Calculated properties

We ran r2SCAN+rVV10 on Ce$_{2}$OSBr$_{2}$ [Pmc2$_{1}$, No. 26] and found that its V/N is 26.0 Å^3/atom.
When ordered Ag$_{2}$Si$_{0.5}$Ge$_{0.5}$S$_{3}$ [P1, No. 1] is calculated with r2SCAN, the V/N is 21.6 Å^3/atom.
We ran HSE06 on Sr2Zr7O16 [R-3] and found that its V/N is 12.7 Å^3/atom.
When rutile (titanium(IV) oxide) is calculated with r2SCAN, the V/N is 10.4 Å^3/atom. In the lab, TiO2 (P42/mnm) shows a volume of 10.41 Å³/atom (diffraction).
When Ir6Ga3Sn2B2 [P-62m] is calculated with r2SCAN, the V/N is 15.1 Å^3/atom.
We ran r2SCAN on TiTaP$_{2}$ [R$\bar{3}$m, No. 166] and found that its V/N is 16.8 Å^3/atom.
When Pt$_{4}$Cd$_{3}$Al [I4/mmm, No. 139] is calculated with r2SCAN, the V/N is 16.4 Å^3/atom.
When W$_{2}$MoGeC$_{4}$ [P3m1, No. 156] (+1% biaxial strain in the (11-20) plane) is calculated with PBEsol, the V/N is 12.5 Å^3/atom.
We ran r2SCAN on Na$_{2}$Sc$_{2}$Sb$_{2}$O [I4/mmm, No. 139] and found that its V/N is 22.5 Å^3/atom.
When LaSiTe$_{3}$ [P$\bar{3}$1m, No. 162] is calculated with MACE-MPA-0+D3(BJ) (machine-learned potential), the V/N is 34.3 Å^3/atom.
We ran r2SCAN on Y$_{2}$ScMg [Imm2, No. 44] and found that its V/N is 28.4 Å^3/atom.
We ran r2SCAN+rVV10 on Mg2IBr3 [P-3m1] and found that its V/N is 28.8 Å^3/atom.
We ran PBEsol on In$_{2}$BAlAs$_{4}$ [R3m, No. 160] and found that its V/N is 23.1 Å^3/atom.
When Hf$_{2}$PS$_{2}$ [P$\bar{3}$m1, No. 164] is calculated with r2SCAN+rVV10, the V/N is 20.6 Å^3/atom.
We ran r2SCAN+U on Cu$_{2}$NiO$_{3}$ [C2/m, No. 12] and found that its V/N is 9.7 Å^3/atom.
We ran r2SCAN on Sc$_{6}$PTe$_{3}$S$_{2}$ [C2/m, No. 12] and found that its V/N is 21.5 Å^3/atom.